{"compound": "tetragonal Ir2Au", "space_group": "I4/mmm", "method": "PET-OMAD-S (machine-learned potential)", "lowest Γ-point phonon frequency excluding acoustic modes (imaginary reported as negative) [1/cm]": 85.65}
{"compound": "MgLaRhSi2", "space_group": "I-4m2", "system": "(100) surface, 4.1 Å film", "method": "PBEsol+DMFT", "maximum PM-phase persistent d-shell moment [Bohr magnetons]": 0.053, "maximum short-time (τ = 0) d-shell moment [Bohr magnetons]": 1.110, "ratio of the quasiparticle effective mass to the band mass": 1.025}
{"compound": "rhombohedral SnAs3", "space_group": "R-3m", "method": "r2SCAN", "net magnetic moment μ [μ_B/atom]": 0.00}
{"compound": "HgBeSe2", "space_group": "Pna21", "system": "Al on Be's site", "method": "HSE06", "ε(0/+1) − Ev [eV]": 1.91, "Ec − ε(0/+1) [eV]": 0.01}
{"compound": "Mn8B3C", "space_group": "P422", "method": "PBEsol+DMFT", "maximum PM-phase persistent d-shell moment [Bohr magnetons]": 0.409, "maximum short-time (τ = 0) d-shell moment [Bohr magnetons]": 1.985, "ratio of the quasiparticle effective mass to the band mass": 1.504}
{"compound": "monoclinic CeSc2I6", "space_group": "C2/m", "method": "r2SCAN+rVV10", "average Bader charge of Ce [e]": 1.37, "average Bader charge of Sc [e]": 1.51, "average Bader charge of I [e]": -0.73}
{"compound": "LiNbSe3", "space_group": "Cc", "method": "HSE06", "computed min. direct gap [eV]": 1.21, "computed E_gap with SO coupling [eV]": 1.16}
{"compound": "monoclinic K7Ag5Sb4O16", "space_group": "P2", "method": "PBEsol", "remark": "doubtful", "directionally averaged hole effective mass (harmonic mean) [mₑ]": 2.092}
{"compound": "triclinic AgAl5", "space_group": "P-1", "method": "PBEsol", "density of states N(E) averaged over approximately EF ± 0.2 eV [states/eV per atom]": 0.334, "Drude plasma energy ħω_p averaged over directions [eV]": 8.745, "direction-averaged ρλ [10⁻¹⁶ Ω m²]": 8.030}
{"compound": "orthorhombic CsYZnSe3", "space_group": "Cmcm", "method": "r2SCAN+rVV10 and r2SCAN", "frequency of the strongest IR mode [1/cm]": 148, "intensity of the strongest infrared line [km/mol]": 466, "total infrared intensity [km/mol]": 1163, "wavenumber of the highest-lying longitudinal polar phonon [1/cm]": 250}
{"compound": "KNaNbOF5", "space_group": "P4/nmm", "method": "r2SCAN", "atomic volume [A^3/atom]": 16.6, "measured": "KNaNbOF5 (Pna21): volume = 15.75 Å³/atom (153 K, diffraction)"}
{"compound": "monoclinic Au3InAl", "space_group": "P21/m", "system": "(010) surface, 6.4 Å film", "method": "PBEsol", "density of states N(E) averaged over approximately EF ± 0.2 eV [states/eV per atom]": 0.419}
{"compound": "orthorhombic TiSn3O8", "space_group": "C222", "method": "PET-OMAD-S (machine-learned potential)", "K0 [GPa]": 159}
{"compound": "MnScInSe3", "space_group": "Cmcm", "method": "r2SCAN+rVV10", "largest sphere-integrated spin magnetisation [Bohr magnetons]": 4.03}
{"compound": "orthorhombic ordered K0.5Na0.5Ba0.5Sr0.5Ir3Ge3", "space_group": "Pmm2", "method": "r2SCAN", "G-modulus [GPa]": 36, "Young's modulus [GPa]": 89}
{"compound": "α-Mg3Sb2(0001)/rhombohedral Al2O3(01-12) heterojunction, lattice match 3", "method": "r2SCAN+rVV10 with HSE06 band edges", "valence-band edge of Mg3Sb2 above that of Al2O3 [eV]": 4.80, "conduction-band edge of Mg3Sb2 above that of Al2O3 [eV]": -2.87}
{"compound": "amorphous silicon-nitrogen-oxygen-hydrogen (30 at.% Si, 25 at.% N, 10 at.% O and 35 at.% H, ρ = 2.206 g/cm³)", "method": "r2SCAN+rVV10", "remark": "a learned potential made the glass; this method failed its lab check; its conductivities tend to be low", "Allen–Feldman thermal conductivity κAF at T = 600 K [W/m·K]": 0.900}
{"compound": "tetragonal LaYMn2Si2", "space_group": "P4mm", "method": "r2SCAN with spin–orbit coupling", "magnetocrystalline anisotropy constant [MJ/m³]": 1.23, "anisotropy energy E_ani [meV per magnetic atom]": 0.48}
{"compound": "Ag3F4", "space_group": "I-42d", "method": "r2SCAN", "nearest-neighbour Ag–F distance [Å]": 2.15}
{"compound": "orthorhombic Cu3Au8In2", "space_group": "Cmmm", "method": "r2SCAN", "mean imaginary dielectric constant ε₂ due to interband transitions at wavelengths of 800 to 2500 nm": 44}
{"compound": "orthorhombic CoTe2 (cobalt ditelluride)", "space_group": "Pbca", "system": "(104) surface", "method": "r2SCAN+rVV10", "surface energy γ [J m-2]": 0.68}
{"compound": "rhombohedral CoI3", "space_group": "R-3", "system": "at 3 GPa", "method": "r2SCAN+rVV10", "relative volume change [%]": -10.08}
{"compound": "orthorhombic Hf3CBi", "space_group": "Cmcm", "method": "r2SCAN", "mean imaginary dielectric constant ε₂ due to interband transitions at wavelengths of 800 to 2500 nm": 34}
{"compound": "tetragonal ScZr2Si", "space_group": "I-4m2", "method": "r2SCAN", "in-plane ρλ product [10⁻¹⁶ Ω m²]": 11.53, "c-axis resistivity–mean free path product [10⁻¹⁶ Ω m²]": 24.03}